Compound & Symmetry & System & Theory & Remark & Result & expt. \\
\hline
CaEu2Ag3Pb3 & P-6m2 & - & r2SCAN meta-GGA & - & electrons per atom (filled shells, Pb 6s) 1.6; band centre from the Fermi level (filled shells, Pb 6s) -8.74 eV; electrons per atom (filled shells, Pb 6p) 3.2; band centre from the Fermi level (filled shells, Pb 6p) -1.86 eV & - \\
D019 Fe$_3$Sn & - & Fe–Sn exchange defect, charge: 0 & r2SCAN meta-GGA & - & energy to exchange two nearby atoms 2.05 eV & - \\
Ti2TaCu6 & P6/mmm & - & r2SCAN meta-GGA & - & shear modulus 74.7 GPa; Young's modulus 195 GPa; Poisson ratio 0.30; density 9.22 g/cm³; hydrostatic bulk modulus 164 GPa; universal anisotropy index 0.61 & - \\
orthorhombic CaSc$_2$O$_4$ & Pnma, No. 62 & evaluated at temperature T = 300 K & r2SCAN meta-GGA & - & lattice thermal conductivity (a) 4.8 W/(m K); lattice thermal conductivity (b) 11 W/(m K); lattice thermal conductivity (c) 4.8 W/(m K) & - \\
MnMo2F12 & P-1 & - & r2SCAN+U+rVV10 shifted to the HSE06 gap & - & calculated onset above band gap 0.01 eV; onset of direct absorption at 10 per μm 2.94 eV; direct absorption at 589 nm 0.00 per μm; efficiency of an ideal solar cell 0.5 μm thick by direct absorption 12.3 % & - \\
triclinic Ba$_2$BiO$_4$ & P1, No. 1 & n-type conduction & r2SCAN + SOC & The undoped crystal's own electrons and holes change the coefficient by 10 μV/K or more up to 10¹⁸ per cm³ at 300 K, up to 10¹⁹ at 600 K and up to 10²⁰ at 900 K, and the second set's often at heavier doping and lower temperature too. Those values hang on the gap, and on giving electrons and holes the same relaxation time. r2SCAN usually makes a gap too narrow. HSE06 gives these bands a gap of 0.59 eV & Seebeck coefficient at 600 K (doping 1e+18 per cm³) -122 μV/K; Seebeck coefficient at 600 K (doping 1e+19 per cm³) -186 μV/K; Seebeck coefficient at 600 K (doping 1e+20 per cm³) -212 μV/K; Seebeck coefficient at 600 K (doping 1e+21 per cm³) -54 μV/K & - \\
trigonal TaW$_3$Se$_7$Te & P3m1, No. 156 & W-site Mo (MoW) (site 1 of 3), Mo doping level: 16.7% & r2SCAN meta-GGA & doubtful: the cells may be in different spin or electronic states, so their differences needn't come from the stated change & density of states within about 0.4 eV of the Fermi level 0.191 states/eV per atom & - \\
monoclinic Tb(OH)$_2$Cl & P2$_1$/m, No. 11 & - & r2SCAN+rVV10 & - & rms displacement along one axis at 0 K (Tb) 0.033 Å; rms displacement along one axis at 0 K (O) 0.057 Å; rms displacement along one axis at 0 K (H) 0.140 Å; rms displacement along one axis at 0 K (Cl) 0.056 Å & - \\
orthorhombic La$_3$MoO$_7$ & P2$_1$2$_1$2$_1$, No. 19 & - & r2SCAN+U & - & elastic constant (C11) 138 GPa; elastic constant (C12) 59.6 GPa; elastic constant (C13) 89.5 GPa; elastic constant (C22) 225 GPa; elastic constant (C23) 115 GPa; elastic constant (C33) 225 GPa & - \\
rhombohedral Sc$_2$ZnHfO$_6$ & R3, No. 146 & - & MACE-MPA-0+D3(BJ) (machine-learned potential) & - & bulk modulus 159 GPa & - \\
La3CuGe3 & Imm2 & - & r2SCAN meta-GGA & - & volume 25 Å³/atom & - \\
monoclinic Lu$_3$HfPd$_4$ & Cm, No. 8 & +1.6% strain applied along the [001] axis & PET-OMat-S (machine-learned potential) & - & lowest optical phonon at the zone centre (negative if imaginary) 46.91 cm⁻¹ & - \\
AlP(100)/SrMoO$_4$(001) interface & - & - & r2SCAN+rVV10 with HSE06 band edges & - & valence offset (film less substrate) 3.92 eV; conduction offset (film less substrate) 1.01 eV & - \\
a-Al$_2$Hf$_2$O$_7$/4H-SiC insulator-semiconductor interface & - & - & dielectric-dependent PBE0 & a learned potential made the glass & calculated insulator gap 6.64 eV & - \\
hexagonal MgNi$_2$In & P6$_3$/mmc, No. 194 & - & r2SCAN+rVV10 & - & volume 15 Å³/atom & - \\
monoclinic Rb$_2$TeBr$_4$F$_2$ & C2/m, No. 12 & - & HSE06 hybrid DFT & - & calculated band gap 2.9 eV & - \\
tetragonal SrBiS$_2$F & P4/nmm, No. 129 & - & GW (G₀W₀@r2SCAN) & - & calculated band gap 1.4 eV & band gap 1.07 eV (tetragonal layered, powder, optical absorption) \\
ilmenite-type AgSbO$_3$ & - & - & r2SCAN meta-GGA & - & electrons per atom (filled shells, O 2p) 5.0; band centre from the valence band top (filled shells, O 2p) -3.57 eV & - \\
hexagonal Ba$_2$CuAu & P6$_3$/mmc, No. 194 & -0.75% strain applied along the [1$\bar{1}$00] axis & CHGNet 0.3.0 (machine-learned potential) & - & lowest optical phonon at the zone centre (negative if imaginary) 11.19 cm⁻¹ & - \\
triclinic Ni$_2$P$_2$Se$_3$S$_3$ & P1, No. 1 & - & r2SCAN+rVV10 & - & largest spin moment within a sphere 1.35 μB & - \\
MgZr3O & Cmcm & - & r2SCAN meta-GGA & - & calculated band gap 0.0 eV & - \\
monoclinic La$_5$Sn$_3$N & C2/m, No. 12 & - & r2SCAN meta-GGA & - & states at Fermi level with spin-orbit coupling 0.28 per eV per atom & - \\
CuNi5Te8 & I-4m2 & - & DFT (PBEsol) & - & density of states within about 0.4 eV of the Fermi level 0.616 states/eV per atom & - \\
triclinic La$_4$ScGa$_3$O$_{12}$ & P$\bar{1}$, No. 2 & - & r2SCAN+rVV10 & - & volume 12 Å³/atom & - \\
TiNiPtGa & F-43m & - & r2SCAN meta-GGA & - & permittivity at 633 nm (ε1) 13; permittivity at 633 nm (ε2) 16 & - \\
monoclinic MnTiTe$_4$ & C2/m, No. 12 & - & r2SCAN+rVV10 & - & energy of formation -0.6 eV/atom & - \\
trigonal Cs$_2$LiRhI$_6$ & P$\bar{3}$m1, No. 164 & - & r2SCAN+rVV10 shifted to the HSE06 gap & - & refractive index at long wavelengths 2.19; electronic permittivity 4.78; refractive index at 589 nm 2.46; birefringence at long wavelengths 0.064; birefringence at 589 nm 0.184; onset of direct absorption at 1 per μm 2.33 eV & - \\
rhombohedral PtS$_2$ & R$\bar{3}$m, No. 166 & S-site Cl (ClS), in the growth environment that most promotes this defect & r2SCAN+rVV10 with HSE06 band edges & - & formation energy with Fermi level at valence band top (charge +1) 0.28 eV; formation energy with Fermi level at valence band top (charge 0) 1.41 eV; formation energy with Fermi level at valence band top (charge -1) 3.05 eV; formation energy with Fermi level at valence band top (charge -2) 5.07 eV; formation energy with Fermi level at valence band top (charge -3) 7.42 eV & - \\
Ag$_3$Hf gate on a-Al$_2$O$_3$ & - & - & r2SCAN with HSE06 band edges & a learned potential made the glass; doubtful & hole barrier 4.436 eV & - \\
hexagonal CaGaAl & P$\bar{6}$m2, No. 187 & - & r2SCAN meta-GGA & - & resistivity times mean free path along worst axis 22.1 ×10⁻¹⁶ Ω m² & - \\
Ba3NpTi2O9 & P-3m1 & - & r2SCAN meta-GGA & - & mean electron mass 1.30 m_e & - \\
monoclinic RhZn$_{13}$ & C2/m, No. 12 & - & r2SCAN meta-GGA & - & energy of formation -0.1 eV/atom & - \\